Calculated properties

Calculations on Rb<sub>2</sub>In<sub>2</sub>B<sub>2</sub>P<sub>4</sub>O<sub>18</sub>H<sub>2</sub> [P-1, triclinic] with r²SCAN yield a static dielectric constant κ of 6.0.
Calculations on rubidium trimolybdate (Rb<sub>2</sub>Mo<sub>3</sub>O<sub>10</sub>) [C2/c, monoclinic] with r²SCAN yield a static dielectric constant κ of 7.7.
With r²SCAN and r²SCAN+rVV10, we obtain for Ga<sub>4</sub>CdSb<sub>4</sub>S [R3m, rhombohedral] a static dielectric constant κ of 14.8.
With r²SCAN, we obtain for V<sub>3</sub>GaO<sub>9</sub> [C2/c, monoclinic] a static dielectric constant κ of 9.7.
With r²SCAN, we obtain for BaSi<sub>2</sub>O<sub>2</sub>N<sub>2</sub> [Cmc2<sub>1</sub>, orthorhombic] a static dielectric constant κ of 19.2.
Calculations on anhydrite III (calcium sulfate) [P6<sub>2</sub>22, hexagonal] with r²SCAN yield a static dielectric constant κ of 6.0. Experimentally, CaSO4 (anhydrite, Cmcm) has a static permittivity of 6.5 (at 1 MHz).
With r²SCAN+U and HSE06, we obtain for MnCrTi(PO4)3 [R3c] a static dielectric constant κ of 10.1.
Calculations on Li2ZnTi3O8 [P213] (+0.8% biaxial strain in the (001) plane) with GGA-PBEsol yield a static dielectric constant κ of 31.8. In experiments on unstrained Li2ZnTi3O8 (alloy, P4332), the static permittivity is 25.6 (microwave dielectric measurement).
Calculations on cubic indium oxide (+3% biaxial strain in the (111) plane) with r²SCAN yield a static dielectric constant κ of 11.6.
With r²SCAN, we obtain for MgB<sub>2</sub>GeN<sub>4</sub> [I-42m, tetragonal] (-1.2% uniaxial strain along [100]) a static dielectric constant κ of 11.2.
Calculations on Ga<sub>7</sub>Li<sub>2</sub> [R3m, rhombohedral] with r²SCAN yield a static dielectric constant κ of 31.4.
Calculations on VTaO<sub>5</sub> [P2<sub>1</sub>/c, monoclinic] with r²SCAN yield a static dielectric constant κ of 31.7.
With GGA-PBEsol, we obtain for CaMgPH [R-3m] a static dielectric constant κ of 14.4.
Calculations on Sr2MgAsP [Cmc21] with r²SCAN and r²SCAN+rVV10 yield a static dielectric constant κ of 13.5.
With GGA-PBEsol, we obtain for K<sub>2</sub>FrF<sub>3</sub> [P-3m1, trigonal] (+1.2% uniaxial strain along [0001]) a static dielectric constant κ of 8.3.
Calculations on KNaC2N2 [C2/c] with r²SCAN yield a static dielectric constant κ of 5.5.
Calculations on B1 lithium bromide with revPBE yield a static dielectric constant κ of 24.5. Measurements on LiBr (Fm-3m) find a static permittivity of 13.2 (table mostly at 300 K).
With GGA-PBEsol, we obtain for delafossite CuYO<sub>2</sub> [R-3m, rhombohedral] a static dielectric constant κ of 11.1.
Calculations on Sc2HfSiO7 [Cm] with r²SCAN+D3(BJ)-ATM yield a static dielectric constant κ of 11.0.
With r²SCAN, we obtain for AlGa3TiO8 [Cm] (at 5 GPa) a static dielectric constant κ of 24.4.
With r²SCAN, we obtain for AlCdLa<sub>3</sub>S<sub>7</sub> [P6<sub>3</sub>, hexagonal] a static dielectric constant κ of 18.1.
Calculations on ZrInCuSe<sub>3</sub> [Cmcm, orthorhombic] with r²SCAN yield a static dielectric constant κ of 62.4.
With r²SCAN+D3(BJ)-ATM, we obtain for zinc titanium nitride (ZnTiN<sub>2</sub>) [P3m1, trigonal] a static dielectric constant κ of 165.6.
With r²SCAN+U and HSE06, we obtain for W<sub>2</sub>AlNiO<sub>8</sub> [P1, triclinic] a static dielectric constant κ of 17.5.
Calculations on MgSb [Pbca] with r²SCAN and r²SCAN+rVV10 yield a static dielectric constant κ of 18.4.
With r²SCAN and r²SCAN+rVV10, we obtain for AgGaSnSe4 [I-4] a static dielectric constant κ of 10.3.
With r²SCAN+U and HSE06, we obtain for MnAgAs<sub>2</sub>O<sub>7</sub> [C2, monoclinic] a static dielectric constant κ of 10.9.
Calculations on BaCa3S4 [P63/mmc] with r²SCAN and r²SCAN+rVV10 yield a static dielectric constant κ of 10.8.
Calculations on MgLiH<sub>3</sub> [R3c, rhombohedral] (+2.25% shear strain between [11-20] and [1-100]) with r²SCAN yield a static dielectric constant κ of 10.1.
With r²SCAN+U+rVV10, with HSE06's ε∞, we obtain for Cu<sub>2</sub>SiF<sub>8</sub> [C2/m, monoclinic] a static dielectric constant κ of 5.1.
Calculations on RbScF2Br2 [P4/mmm] with r²SCAN yield a static dielectric constant κ of 7.0.
Calculations on RuCa<sub>4</sub>O<sub>6</sub> [R-3c, rhombohedral] with PBEsol+U yield a static dielectric constant κ of 17.3.